strontium bismuth arsenide Sr3BiAs (Pmmn, No. 59) by HSE06 => computed minimum direct band gap 1.25 eV, computed band gap with SOC 0.88 eV, computed minimum direct band gap with spin-orbit coupling 0.96 eV
C6H4ClN3O4 (P21, No. 4) by HSE06 => computed minimum direct band gap 3.05 eV, computed band gap with SOC 2.97 eV
PtF2 (P21/c) by HSE06 => computed minimum direct band gap 1.95 eV
Y4MnS7 (Cm) by HSE06 => computed minimum direct band gap 2.03 eV
defect chalcopyrite HgIn2Se4, geometry: r2SCAN-rVV10 by B3LYP => computed minimum direct band gap 1.69 eV [measured: band gap 1.45 eV]
lead oxide Pb2O3 (P21/c, No. 14) by GW (G0W0@r²SCAN) => computed minimum direct band gap 2.31 eV, QP renormalization factor Z_VBM 0.75, quasiparticle weight at the conduction band minimum 0.77, computed band gap with SOC 2.19 eV, computed minimum direct band gap with spin-orbit coupling 2.29 eV
barium indium gallium oxide Ba2InGaO5 (Cmc21, No. 36) by r2SCAN => computed minimum direct band gap 2.76 eV
silver copper fluoride Ag3CuF8 (C222, No. 21) by r²SCAN+U => computed minimum direct band gap 0.60 eV
InS3Si (C2/m, No. 12) by HSE06 => computed minimum direct band gap 2.57 eV, computed band gap with SOC 2.29 eV
tungsten telluride WTe2 (R3m, No. 160) by r²SCAN+rVV10 => computed minimum direct band gap 1.17 eV, computed band gap with SOC 0.78 eV [measured: WTe2 (Pmn21): band gap 0.07 eV (nanostructure, 1 layer, micro-focus laser ARPES at 30-40 K)]
Ti13O22 (P-1) by HSE06 => computed minimum direct band gap 1.43 eV
Na2Mg(SO4)2·4H2O (P21/c, No. 14) by HSE06 => computed minimum direct band gap 7.40 eV
Al2GeS (I-42d, No. 122) by r²SCANh => computed minimum direct band gap 2.29 eV, computed band gap with SOC 1.91 eV, mass density 3.02 g/cc, energy relative to competing phases 39 meV atom⁻¹
uranium neptunium oxide UNpO4 (R-3m, No. 166) by HSE06 => computed minimum direct band gap 1.89 eV
FIK2 (P4/nmm, No. 129) by HSE06 => computed minimum direct band gap 5.44 eV, computed band gap with SOC 5.10 eV, computed minimum direct band gap with spin-orbit coupling 5.11 eV
thallium uranium selenide Tl4USe4 (C2/m, No. 12) by HSE06 => computed minimum direct band gap 2.06 eV
AgSbS3 (R-3) by HSE06 => computed minimum direct band gap 1.05 eV, computed band gap with SOC 0.98 eV, computed minimum direct band gap with spin-orbit coupling 1.03 eV
lithium manganese chloride LiMn2Cl6 (P1, No. 1) by HSE06 => computed minimum direct band gap 1.66 eV
cesium lithium scandium bromide Cs3Li2ScBr8 (P-3m1, No. 164) by HSE06 => computed minimum direct band gap 3.60 eV, computed band gap with SOC 3.44 eV
otavite (CCdO3) by r²SCAN0 => computed minimum direct band gap 6.86 eV
zirconium vanadium oxide ZrVO3 (R3c, No. 161) by r²SCAN+U => computed minimum direct band gap 2.17 eV, computed band gap with SOC 2.01 eV
sodium barium lanthanum bromide NaBaLaBr6 (P-31c, No. 163) by r²SCAN+rVV10 => computed minimum direct band gap 4.47 eV
BH4Tl (F-43m, No. 216) by HSE06 => computed minimum direct band gap 4.89 eV, computed band gap with SOC 4.45 eV, computed minimum direct band gap with spin-orbit coupling 4.52 eV
sodium ytterbium fluoride NaYb2F7 (Cmm2, No. 35) by r2SCAN => computed minimum direct band gap 1.14 eV, computed band gap with SOC 0.84 eV